Simulation summary

* double perovskite NaNd₂IrO₆: r2SCAN meta-GGA rigidity modulus 56.2 GPa, Young's modulus (Y) 147 GPa, ν 0.31, density ρ 7.69 g/cm^3, K 126 GPa, universal anisotropy index A^U 0.29
* Gd3AlO6 in Cmc21, at 600 K: r2SCAN meta-GGA κph 2.6 W m⁻¹ K⁻¹, lattice thermal conductivity κ_pure of isotopically pure material 2.6 W m⁻¹ K⁻¹, phonon thermal conductivity κph in grains of size 100 nm 2.0 W m⁻¹ K⁻¹, lattice contribution to the thermal diffusivity 0.90 mm²/s, CV 2.83 MJ/(m³ K), anharmonic phonon linewidth as a percentage of phonon frequency (weighted by heat capacity) 4.3
* Rb₂GeS₃ in C2/m, no. 12, S on the Ge site (S_Ge), under the most favorable growth conditions for the defect: r2SCAN+rVV10 with HSE06 band edges formation energy at the VBM for charge state +2 0.23 eV, formation energy at the VBM for charge state +1 0.30 eV, formation energy at the VBM for charge state 0 0.81 eV, formation energy at the VBM for charge state -1 2.96 eV, formation energy at the VBM for charge state -2 5.58 eV
* BaZnTe₂O₇ in Ama2, no. 40: r2SCAN meta-GGA Vzz at the Ba nucleus -9.61 ×10²¹ V/m², EFG asymmetry parameter η at the Ba site 0.74, Ba NQCC (absolute value) 54.8 MHz, highest nuclear quadrupole resonance frequency of barium 29.8 MHz, Vzz at the Zn nucleus 5.57 ×10²¹ V/m², EFG asymmetry parameter η at the Zn site 0.24
* Li7Mg8Zn18Ga7O40 in P1, ion: Mn2+, site: Mg: a hybrid's calculation of manganese's light (HSE06 ΔSCF on r2SCAN+U's structure, scaled to measurement) Eem(Mn²⁺) 2.28 eV
* MnP₂O₇ in P2₁, no. 4: r2SCAN+U shifted to the HSE06 gap direct-transition absorption onset at α = 1 × 10⁴ cm⁻¹ 3.33 eV, calculated optical absorption onset relative to Eg 0.07 eV, direct-transition absorption onset at α = 10 × 10⁴ cm⁻¹ 3.52 eV, direct contribution to the absorption coefficient at 589 nm 0.00 per μm, ideal solar cell efficiency η (thickness L = 0.5 μm, direct absorption) 2.0 %
* La₅Ag in P4/mmm, no. 123: r2SCAN meta-GGA plasma frequency 2.85 eV, Fermi-surface rms average of vF 2.87 ×10⁵ m/s, interconnect figure of merit ρλ 18.8 ×10⁻¹⁶ Ω m², ħω_p,min 2.15 eV, ħω_p (max) 3.15 eV, ρ × λ (best axis) 16.1 ×10⁻¹⁶ Ω m²
* BaMg₂O₃ in Cmc2₁, no. 36: diffusion Monte Carlo on cohesion (with LDA's fixed nodes, against r2SCAN) DMC correction to the cohesive energy -0.10 eV atom⁻¹
* Hg₂Mo₂O₇ in P1̄, no. 2: DD-r2SCANH calculated widest gap in the density of states around EF 3.979 eV, calculated HOMO-LUMO gap 3.979 eV
* LaRuSb₃ in Pbcm, no. 57: r2SCAN+rVV10 calculated band gap 0.0 eV
* Ag₂MgP₂S₆ in C2/c, no. 15: r2SCAN+rVV10 Ag 4d orbital occupancy per atom 9.8, occupied Ag 4d band center relative to the valence band maximum -2.87 eV, P 3p orbital occupancy per atom 2.9, S 3p orbital occupancy per atom 4.7, occupied S 3p band center relative to the valence band maximum -2.66 eV
* Sr₂MgIn₄Ga₃ in P4̄m2, no. 115: r2SCAN meta-GGA ρλ product along the least favorable axis 67.8 ×10⁻¹⁶ Ω m²